Simulation summary

## Ce2O2Te [I4/mmm], (101) surface, ending in half a plane of Te over O, from the bulk band edges
r2SCAN meta-GGA results
surface ionization potential: 3.72 eV

## ScMnPd2 [P4/mmm], (102) surface
r2SCAN meta-GGA results
work function φ: 3.96 eV

## RhSbTe [Pca2_1, no. 29]
r2SCAN shifted to the HSE06 gap results
real part of the refractive index for E ∥ a at 589 nm: 5.77
nb(589 nm): 5.62
refractive index nc at 589 nm: 5.77

## Sr3GaN3 [P6_3/m, no. 176], N on the Ga site, in the growth that favours it most
r2SCAN with HSE06 band edges results
defect formation energy of the +2 charge state for EF at the valence band edge: 0.63 eV
defect formation energy of the +1 charge state for EF at the valence band edge: 1.96 eV
defect formation energy of the 0 charge state for EF at the valence band edge: 3.07 eV
defect formation energy of the -1 charge state for EF at the valence band edge: 4.98 eV

## Na3Cu3P2 [R-3m, no. 166]
HSE06 hybrid DFT results
calculated direct band gap: 1.33 eV

## C26H24CoF2N8O10 [P-1, no. 2]
r2SCAN+rVV10 results
energy above the convex hull: 197 meV atom⁻¹
cohesive energy (E_coh): 5.07 eV atom⁻¹
mass per unit volume: 1.79 g/cm3

## emplectite (BiCuS2)
r2SCAN+rVV10 results
volume per atom: 21.6 Å^3/atom
experiment: volume = 21.85 Å³/atom (diffraction)

## Y2CoGe4 [Amm2]
r2SCAN meta-GGA results
minimum swap energy ΔE_swap over pairs of unlike atoms: 0.99 eV

## LiH2I [Cmcm, no. 63]
r2SCAN+rVV10 results
electron effective mass along the a axis: 0.33 m₀
me* along c: 0.72 m₀
electron effective mass me* along the b direction: 1.5 m₀

## Ni2MoS5 [P63/mmc]
r2SCAN+rVV10 results
mass per unit volume: 4.72 g/cm3
energy relative to competing phases: 248 meV atom⁻¹
cohesive energy (E_coh): 4.33 eV atom⁻¹
electronic DOS g(EF): 0.45 per eV per atom

## Ba3In4Ge2 [C2/m, no. 12]
r2SCAN meta-GGA results
ρλ product along the least favorable axis: 63.7 ×10⁻¹⁶ Ω m²

## ScSbO4 [Cmmm, no. 65], at 300 K
r2SCAN meta-GGA results
lattice component of thermal conductivity (κl): 35 W m-1 K-1
κL (isotopically pure): 35 W m-1 K-1
lattice thermal conductivity at a crystallite size of 100 nm: 19 W m-1 K-1
phonon thermal diffusivity: 14 mm²/s
constant-volume volumetric heat capacity ρc_v: 2.57 MJ/(m³ K)
heat-capacity-weighted relative anharmonic linewidth (% of phonon frequency): 0.94

## CaMn2As2 [P-3m1, no. 164]
r2SCAN meta-GGA results
Weiss constant θ: -1800 K

## AgZn3 [Pmm2]
r2SCAN meta-GGA results
shortest Zn–Zn distance: 2.69 Å
Ag–Zn nearest-neighbor distance: 2.72 Å

## half-Heusler HoPdBi, Ho vacancy, in the growth that favours it most
r2SCAN with HSE06 band edges results
defect formation energy of the 0 charge state for EF at the valence band edge: 0.96 eV
defect formation energy of the -1 charge state for EF at the valence band edge: 0.97 eV
defect formation energy of the -2 charge state for EF at the valence band edge: 1.00 eV
defect formation energy of the -3 charge state for EF at the valence band edge: 1.07 eV

## NdTeCl [P4/nmm, no. 129]
r2SCAN+rVV10 results
averaged Nd self-IFC: 99 N/m
averaged Te self-IFC: 85 N/m
averaged Cl self-IFC: 83 N/m

## C3H9Cl3GaSb [Pnma, no. 62]
r2SCAN+rVV10 results
electron occupation of the 4s subshell per gallium atom: 0.9
occupied Ga 4s band centre relative to the VBM: -6.88 eV
electron occupation of the 4p subshell per gallium atom: 1.6
electron occupation of the 5s subshell per antimony atom: 1.3
occupied Sb 5s band centre relative to the VBM: -8.24 eV
electron occupation of the 5p subshell per antimony atom: 2.6

## B20 nickel monosilicide [P2_13, no. 198], +2.4% uniaxial strain along [111]
PET-OMat-S (machine-learned potential) results
min. optical phonon freq. at Γ (imag. as negative): 111.7 cm-1

## Ti4Fe [I4/m, no. 87]
EAM (force field) results
compression modulus: 118 GPa

## wurtzite-derived Mg2SbN3 [Cmc2_1, no. 36], (100) surface, 10.3 Å film
HSE12 results
remark: doubtful: it includes the strain energy of another functional's geometry
surface energy σ: 1.36 J m-2

## FeCo3 [P-6m2, no. 187]
OFR2 results
volume per atom: 10.7 Å^3/atom

## interface between TiOs and 4H-SiC(0001)
r2SCAN meta-GGA results
interfacial energy: 2.36 J m-2

## Sr2BiScO6 [P21/c], electrons
r2SCAN+SOC results
300 K Seebeck coefficient when doped to 1e+18 carriers per cubic centimeter: -504 μV/K
300 K Seebeck coefficient when doped to 1e+19 carriers per cubic centimeter: -312 μV/K
300 K Seebeck coefficient when doped to 1e+20 carriers per cubic centimeter: -150 μV/K
300 K Seebeck coefficient when doped to 1e+21 carriers per cubic centimeter: -46 μV/K

## TaSiSe [P4/nmm]
r2SCAN+rVV10 results
electron occupation of the 5d subshell per tantalum atom: 4.1
barycentre of the filled part of the Ta 5d band referenced to the Fermi energy: -3.59 eV
electron occupation of the 3p subshell per silicon atom: 2.8
electron occupation of the 4p subshell per selenium atom: 4.4
barycentre of the filled part of the Se 4p band referenced to the Fermi energy: -4.31 eV

## Ge3W4Se3S8 [P3, no. 143]
HSE06 hybrid DFT results
calculated direct band gap: 2.30 eV

## HfTiBr3Cl3 [P-31m, no. 162], 2 + 2 superlattice
r2SCAN+D3(BJ) results
remark: doubtful: the k-mesh, or the interpolation on it, may be too coarse
electron spin polarization in an energy window around EF: 75.09 %
largest local magnetic moment (spin contribution): 1.299 μB

## ML WSi2N4/Fe(110) interface
r2SCAN+rVV10 with HSE06 band edges results
remark: this method failed a lab check: a barrier's change between two contacts, against spectra
ΦBn: 0.936 eV
ΦBp: 1.758 eV

## LaTeCl [P4/nmm, no. 129]
r2SCAN+rVV10 results
elastic constant C11: 95.5 GPa
elastic constant C12: 48.8 GPa
elastic constant C13: 41.2 GPa
elastic constant C33: 109 GPa
elastic constant C44: 28.9 GPa
elastic constant C66: 45.2 GPa

## amorphous Hf–Ba–Al–O (27.9 at.% Hf, 4.2 at.% Ba, 3.2 at.% Al and 64.7 at.% O)
r2SCAN+rVV10 results
remark: a learned potential made the glass
minimum thermal conductivity κ_min at 300 K from the Cahill model: 0.83 W m-1 K-1
Cahill-Pohl minimum thermal conductivity at high temperature: 0.90 W m-1 K-1
longitudinal speed of sound: 4.51 km s⁻¹
S-wave velocity: 2.32 km s⁻¹

## Hf2AlSi [Amm2]
r2SCAN meta-GGA results
shear modulus G: 80 GPa
elastic modulus (E): 202 GPa

## Ti4Cr2Zn3C3 [C2/c, no. 15]
r2SCAN meta-GGA results
average Bader volume of Ti: 9.8 Å³
average Bader volume of Cr: 10.7 Å³
average Bader volume of Zn: 18.9 Å³
average Bader volume of C: 11.7 Å³

## GeSiC3 [R-3m, no. 166]
optB88-vdW results
E_f: 0.44 eV atom⁻¹